Computed values

Compound  Symmetry  System  Functional  Remark  Result  observed
L10 VRh  -  -  HSE06  -  Θ_D (elastic) 447.3 K  -
interface between Sc (0001) and CaF2 (110) (fluorite type)  -  -  r2SCAN+rVV10  -  interface spacing 2.37 angstrom  -
FrSnSe3  P-1, #2  -  r2SCAN+rVV10  -  mean atoms-in-molecules (AIM) charge on Fr 0.82 e; mean atoms-in-molecules (AIM) charge on Sn 1.32 e; mean atoms-in-molecules (AIM) charge on Se -0.71 e  -
wollastonite-type CaGeO3  -  N dopant on an O site, site 2i at 0.26 0.32 0.27  HSE06  -  E(+3/+2) - E_VBM 0.38 eV; E_CBM - E(+3/+2) 5.11 eV; E(0/−1) - E_VBM 2.81 eV; E_CBM - E(0/−1) 2.68 eV  -
CaHI (001) (P4/nmm)/BaMg2As2 (0001) (P-3m1) interface  -  -  r2SCAN+rVV10 with HSE06 band edges  -  ΔE_v (CaHI relative to BaMg2As2) -2.80 eV; ΔE_c (CaHI relative to BaMg2As2) -0.45 eV  -
(0 1 1) Hf2ZrGaC surface  Cmcm, #63  -  r2SCAN  -  workfunction 3.70 eV  -
TiCu2P2  P63/mmc, #194  -  r2SCAN  -  magnetic moment per atom 0.00 Bohr magnetons per atom  -
Na2CuO2  Immm, #71  -  HSE06  -  largest unsigned sphere-projected magnetic moment among copper sites 0.68 μ_B; largest unsigned sphere-projected magnetic moment among oxygen sites 0.17 μ_B  -
Fe3GeN  P-4m2, #115  -  r2SCAN  -  density of states at the Fermi level 0.46 per eV per atom  -
FeSi  P6/mmm, #191  -  HSE06  doubtful; without LO-TO splitting  top zone-centre optical mode 417 1/cm  FeSi (cubic B20, P213): highest zone-centre phonon = 436 cm⁻¹ (Raman scattering)
HfGa2  I41/amd, #141  -  r2SCAN  -  electrical resistivity at 300 K 23.0 μΩ-cm  -
Ba2PdPt3Ga4  P-4m2, #115  -  r2SCAN  -  elastic shear modulus 16.7 GPa; modulus of elasticity 47.1 GPa; Poisson coefficient 0.41; mass per unit volume 9.83 g/cm^3; hydrostatic bulk modulus 88.5 GPa; universal anisotropic index 6.7  -